fcc La in Fm-3m by DFT (PBEsol) → heat capacity at constant pressure at 300 K 25.98 J/(mol K); vs measured: La (hexagonal, P63/mmc): heat capacity = 27.9 J/(mol K) (293 K)
copper chromium fluoride CuCrF6 in R-3 by harmonic phonons (r2SCAN+U, with PBE+U's Born charges) → vibrational entropy at 298 K by r2SCAN+U 160.0 J/(mol K), lowest phonon among the waves that double the cell (negative if imaginary) by r2SCAN+U 99 cm⁻¹, ratio of the lowest phonon gap's upper edge to its lower (1 if there is no gap) by r2SCAN+U 1, highest phonon at Γ without the LO shift by r2SCAN+U 534 cm⁻¹, most imaginary phonon (negative, or 0 if there is none) by r2SCAN+U 0 cm⁻¹, lowest optical phonon at Γ (negative if imaginary) by r2SCAN+U 170 cm⁻¹
SrP2N4 in Ama2 by PBEsol, harmonic, at constant volume → harmonic heat capacity at 298 K by PBEsol 107.1 J/(mol K)
cubic BaRuO3, double counting: following, kelvin: 600 by PBEsol+DMFT at 600 K → magnetic ions' share of the states at the poorer edge of the gap by DMFT, taken as 0 if there is no gap or a wide band sets it 0.0 %, electronic heat capacity coefficient by DMFT 37.0 mJ/(mol K²)
zirconium niobium telluride ZrNb2Te6 in P-31m by PET-OMat, harmonic (on a structure that the potential relaxed and DFT didn't) → ratio of the lowest phonon gap's upper edge to its lower (1 if there is no gap) by a learned potential 1.04, zero-point energy by a learned potential 22.2 meV per atom, vibrational entropy at 298 K by a learned potential 379.8 J/(mol K), harmonic heat capacity at 298 K by a learned potential 216.9 J/(mol K)
intermetallic PtAu2 in I4/mmm, element: Au by PBEsol, harmonic, at constant volume → harmonic heat capacity at 298 K by PBEsol 73.2 J/(mol K)
sodium niobium technetium telluride Na2Nb3Tc3Te6 in P-6, element: Na by a learned potential, harmonic, at constant volume, on a structure that the potential relaxed and DFT didn't → harmonic heat capacity at 298 K by a learned potential 332 J/(mol K)
Li2NH in Cmcm by PET-MAD, harmonic (on a structure that the potential relaxed and DFT didn't) → ratio of the lowest phonon gap's upper edge to its lower (1 if there is no gap) by a learned potential 1.18, zero-point energy by a learned potential 131.7 meV per atom, vibrational entropy at 298 K by a learned potential 48.4 J/(mol K), harmonic heat capacity at 298 K by a learned potential 61.2 J/(mol K)
intermetallic TiZn12 in I4/mmm by a learned potential, quasi-harmonic to first order, at constant pressure, on a structure that the potential relaxed and DFT didn't → heat capacity at constant pressure at 300 K by a learned potential 324 J/(mol K)
Be2Al2S5 in C2 by PBEsol, harmonic → zero-point energy by PBEsol 61.0 meV per atom, vibrational entropy at 298 K by PBEsol 180.9 J/(mol K), harmonic heat capacity at 298 K by PBEsol 178.2 J/(mol K)
Zn4SeS3 in P-43m by DFT (PBEsol) → mean linear thermal expansion coefficient at 300 K 6.825 10⁻⁶/K, mean Grüneisen parameter at 300 K 0.814, heat capacity at constant pressure at 300 K 183.36 J/(mol K), entropy at 298.15 K 248.48 J/(mol K)
intermetallic LaPt in Cmcm by r2SCAN with the coupling to phonons → Sommerfeld coefficient γ in r2SCAN 4.91 mJ/(mol K²); vs measured: Sommerfeld coefficient = 6 mJ/(mol K²)
SiSn in R-3m by DFT (PBEsol) → lowest optical phonon at the zone centre (negative if imaginary) 51.43 cm⁻¹, mean linear thermal expansion coefficient at 300 K 0.466 10⁻⁶/K, mean Grüneisen parameter at 300 K 0.051, heat capacity at constant pressure at 300 K 45.96 J/(mol K), entropy at 298.15 K 66.88 J/(mol K)
Hf2AuBe2 in P4/mbm, element: Au by PBEsol, harmonic, at constant volume → harmonic heat capacity at 298 K by PBEsol 104.5 J/(mol K)
intermetallic Sr2Bi in I4/mmm by PET-OMAD-S (machine-learned potential) → lowest optical phonon at the zone centre (negative if imaginary) 47.17 cm⁻¹, mean linear thermal expansion coefficient at 300 K 16.04 10⁻⁶/K, thermal expansion coefficient across the c axis at 300 K 18.30 10⁻⁶/K, thermal expansion coefficient along the c axis at 300 K 11.52 10⁻⁶/K, mean Grüneisen parameter at 300 K 1.137, heat capacity at constant pressure at 300 K 75.00 J/(mol K)
intermetallic NaTmPb2 in P4/mmm by PET-OMat, quasi-harmonic to first order, at constant pressure (on a structure that the potential relaxed and DFT didn't) → heat capacity at constant pressure at 300 K by a learned potential 99.6 J/(mol K)
defect chalcopyrite ZnGa2Te4 by DFT (PBEsol) → lowest optical phonon at the zone centre (negative if imaginary) 57.51 cm⁻¹, mean linear thermal expansion coefficient at 300 K 8.773 10⁻⁶/K, mean Grüneisen parameter at 300 K 0.678, heat capacity at constant pressure at 300 K 169.19 J/(mol K), entropy at 298.15 K 295.05 J/(mol K); vs measured: ZnGa2Te4 (phase not stated): heat capacity = 174.8 J/(mol K) (300 K, smoothed values)
yttrium gold antimonide Y3Au3Sb4 in I-43d by r2SCAN, quasi-harmonic to first order, at constant pressure, with the electrons' part, if any → heat capacity at constant pressure at 300 K by r2SCAN 249 J/(mol K)
rock-salt LiCl in Fm-3m, at 7.5 GPa by DFT (PBE) → mean linear thermal expansion coefficient at 300 K 21.25 10⁻⁶/K, mean Grüneisen parameter at 300 K 1.552, heat capacity at constant pressure at 300 K 45.36 J/(mol K), entropy at 298.15 K 48.42 J/(mol K); vs measured: LiCl (Fm-3m) at ambient pressure: linear thermal expansion coefficient = 43.7 10⁻⁶/K (295 K, compiled room-temperature measurements), Grüneisen parameter = 1.52 (298 K, thermal expansion), heat capacity = 48.1 J/(mol K) (300 K), standard entropy = 59.3 J/(mol K) (298.15 K, evaluated compilation)
intermetallic PrZn2 in Imma by PBEsol, quasi-harmonic to first order, at constant pressure, with the electrons' part, if any → heat capacity at constant pressure at 300 K by PBEsol 76.5 J/(mol K)
Na3GdO3 in Pm-3m by a learned potential, harmonic, on a structure that the potential relaxed and DFT didn't → ratio of the lowest phonon gap's upper edge to its lower (1 if there is no gap) by a learned potential 1, zero-point energy by a learned potential 48.2 meV per atom, vibrational entropy at 298 K by a learned potential 167.3 J/(mol K)
CsCl-type CsI by DFT (LDA) → mean linear thermal expansion coefficient at 300 K 38.07 10⁻⁶/K, mean Grüneisen parameter at 300 K 2.021, heat capacity at constant pressure at 300 K 53.00 J/(mol K), entropy at 298.15 K 117.22 J/(mol K); vs measured: linear thermal expansion coefficient = 48 10⁻⁶/K (300 K), Grüneisen parameter = 2.01 (CsCl type, 270 K, thermal expansion), heat capacity = 52.8 J/(mol K) (298.15 K, evaluated compilation), standard entropy = 29.41 cal/(mol K) (298 K)
KI in Fm-3m by PET-OMAD-S (machine-learned potential) → mean linear thermal expansion coefficient at 300 K 39.87 10⁻⁶/K, mean Grüneisen parameter at 300 K 1.486, heat capacity at constant pressure at 300 K 51.98 J/(mol K), entropy at 298.15 K 109.92 J/(mol K); vs measured: linear thermal expansion coefficient = 43 10⁻⁶/K (313 K), Grüneisen parameter = 1.63 (298.15 K, thermodynamic), heat capacity = 13.16 cal/(mol K) (298 K), standard entropy = 106.4 J/(mol K) (298 K)
TiSi2C3 in I-4m2 by DFT (PBEsol) → lowest optical phonon at the zone centre (negative if imaginary) 209.3 cm⁻¹, mean linear thermal expansion coefficient at 300 K 2.315 10⁻⁶/K, mean Grüneisen parameter at 300 K 0.606, heat capacity at constant pressure at 300 K 92.70 J/(mol K), entropy at 298.15 K 69.00 J/(mol K)
potassium zinc arsenide K4ZnAs2 in R-3m by PET-OMAD-S (machine-learned potential) → mean linear thermal expansion coefficient at 300 K 29.38 10⁻⁶/K, thermal expansion coefficient across the c axis at 300 K 40.70 10⁻⁶/K, thermal expansion coefficient along the c axis at 300 K 6.717 10⁻⁶/K, mean Grüneisen parameter at 300 K 1.197, heat capacity at constant pressure at 300 K 175.21 J/(mol K), entropy at 298.15 K 322.35 J/(mol K)
CsCl-type CsBr in Pm-3m, at 2 GPa by DFT (PBEsol) → mean linear thermal expansion coefficient at 300 K 28.48 10⁻⁶/K, mean Grüneisen parameter at 300 K 1.878, heat capacity at constant pressure at 300 K 51.70 J/(mol K), entropy at 298.15 K 104.44 J/(mol K); vs measured: CsBr (CsCl structure, Pm-3m) at ambient pressure: Grüneisen parameter = 1.9 (low-temperature limit (T to 0 K)); CsBr (Pm-3m) at ambient pressure: linear thermal expansion coefficient = 47 10⁻⁶/K (300 K), heat capacity = 52.9 J/(mol K) (298 K), standard entropy = 113 J/(mol K) (298 K)
FeSi-type ZrSb by PBEsol, quasi-harmonic to first order, at constant pressure → heat capacity at constant pressure at 300 K by PBEsol 49.0 J/(mol K)
thallium copper sulfide TlCuS in P4/nmm, element: Cu by a learned potential, harmonic, at constant volume, on a structure that the potential relaxed and DFT didn't → harmonic heat capacity at 298 K by a learned potential 72.0 J/(mol K)
L12 TaIr3 in Pm-3m by DFT (PBEsol) → lowest optical phonon at the zone centre (negative if imaginary) 130.2 cm⁻¹, mean linear thermal expansion coefficient at 300 K 5.782 10⁻⁶/K, mean Grüneisen parameter at 300 K 2.265, heat capacity at constant pressure at 300 K 97.60 J/(mol K), entropy at 298.15 K 137.64 J/(mol K)
sodium scandium indium sulfide Na3Sc2InS6 in C2/m by DFT (PBEsol) → mean electronic relative permittivity 6.290, mean linear thermal expansion coefficient at 300 K 17.10 10⁻⁶/K, mean Grüneisen parameter at 300 K 1.432, heat capacity at constant pressure at 300 K 282.8 J/(mol K), entropy at 298.15 K 357.1 J/(mol K), long-wavelength refractive index (mean over directions) 2.508
cubic CdF2, under 5 GPa pressure by DFT (PBEsol) → lowest optical phonon at the zone centre (negative if imaginary) 251.1 cm⁻¹, mean linear thermal expansion coefficient at 300 K 13.40 10⁻⁶/K, mean Grüneisen parameter at 300 K 1.852, heat capacity at constant pressure at 300 K 67.50 J/(mol K), entropy at 298.15 K 77.94 J/(mol K); vs measured: CdF2 (Fm-3m) at ambient pressure: Grüneisen parameter = 2.45, heat capacity = 66.9 J/(mol K) (298.15 K), standard entropy = 77.4 J/(mol K) (single crystal, 298 K); CdF2 (fluorite, Fm-3m) at ambient pressure: linear thermal expansion coefficient = 22 10⁻⁶/K (single crystal, 295 K)
magnesium calcium oxide MgCaO2 in R-3m by PET-OMAD-S (machine-learned potential) → entropy at 298.15 K 70.32 J/(mol K)